DFT results

With r2SCAN, we obtain for BaMo3O10 in P21/c a maximum Pockels coefficient r_max of 0.00 pm/V, a (n³r)_max of 0.00 pm/V and a max. EO figure of merit n³r/εr (εr parallel to the field) of 0.00 pm/V.
Experiment gives AlCTi3 (Pm-3m) a bulk modulus of 140.4 GPa (powder). Calculations on antiperovskite AlCTi3 with r2SCAN yield a bulk modulus of 163 GPa.
With HSE06, we obtain for B2C6F8O6Ru in I4/m, tetragonal a computed bandgap of 7.17 eV.
Calculations on a Sn-vacancy complex (Sn_Si–V_Si) in Si with r2SCAN yield a donor level (+1/0) above Ev of 0.11 eV, an acceptor ionization energy (0/-1) of 0.48 eV and a double acceptor level (-1/-2) above Ev of 0.77 eV.
Calculations on PdTa in P4/nmm, tetragonal with HISS yield a minimum optical phonon frequency ω_min at the Γ point (imaginary modes negative) of 143.2 cm^-1.
With r2SCAN+rVV10, we obtain for FeZr6Cl14 in Cmce (at 600 K) a phonon thermal conductivity (κph) of 0.82 W m⁻¹ K⁻¹, a lattice thermal conductivity κ_pure of isotopically pure material of 0.82 W m⁻¹ K⁻¹, a lattice thermal conductivity κL for 100 nm grains of 0.67 W m⁻¹ K⁻¹, a lattice contribution to the thermal diffusivity of 0.52 mm²/s, a CV per unit volume of 1.58 MJ/(m³ K) and a specific-heat-weighted anharmonic phonon linewidth in percent of frequency of 4.3.
With r2SCAN, we obtain for CaMg2O6W in R3, rhombohedral an electron DOS effective mass of 14 m0, an effective DOS Nc (T = 300 K) of 1.3e+21 cm⁻³, an energy offset of the second conduction band from the first of 0.03 eV, an effective mass (holes) of 6.7 m0, a valence band DOS mass of 20 m0 and an effective valence band density of states (300 K) of 2.2e+21 cm⁻³.
Calculations on Cl3Ti in P-1, triclinic with r2SCAN+U+rVV10 shifted to the HSE06 gap yield a computed offset of the absorption onset above the band gap of 0.08 eV, an optical absorption edge at 10 μm⁻¹ (direct transitions only) of 4.56 eV, an α at 589 nm (direct transitions only) of 0.00 per μm and an ideal solar cell efficiency η (thickness L = 0.5 μm, direct absorption) of 7.3 %.